Calculated properties

| compound | symmetry | system | experiment | theory | remark | highest Γ-point phonon frequency [cm⁻¹] |
|---|---|---|---|---|---|---|
| cubic SZn | - | +4.5% [110]/[001] shear strain | unstrained SZn (F-43m): highest zone-centre phonon = 276.9 cm⁻¹ (inelastic neutron scattering at room temperature) | r2SCAN+D3(BJ)-ATM | without LO-TO splitting | 282 |
| Ni2SiTi | Fm-3m | - | - | optB88-vdW | without LO-TO splitting | 288 |
| YMoN3 | Ama2 | -1.5% biaxial strain in the (010) plane | - | PBEsol | without LO-TO splitting | 922 |
| C4H4Li2O6 | C2221 | - | - | r2SCAN+rVV10 | without LO-TO splitting | 3165 |
| 8H-BaMnO3 | P63/mmc | - | BaMnO3 (P63mc): highest zone-centre phonon = 660 cm⁻¹ (single crystal, 295 K, Raman) | r2SCAN+U | without LO-TO splitting | 725 |
| Fe5Hf | F-43m | at p = 5 GPa | - | PET-OMat-S (machine-learned potential) | without LO-TO splitting | 407 |
| Ge6SiSn | P3m1 | at p = 1.5 GPa | - | GFN1-xTB (tight binding) | without LO-TO splitting | 324 |
| Cd6S2Se3Te | Cm | - | - | LDA | without LO-TO splitting | 271 |
| AlHfSc | P63/mmc | - | - | PBEsol | without LO-TO splitting | 292 |
| Fe3Al | Fm-3m | - | - | HSE06 | without LO-TO splitting | 295 |
| rock-salt CCr | - | +1.6% isotropic strain within the (110) plane | - | PBEsol | without LO-TO splitting | 496 |
| Eu2TiO5 | Pnma | - | - | r2SCAN | without LO-TO splitting | 817 |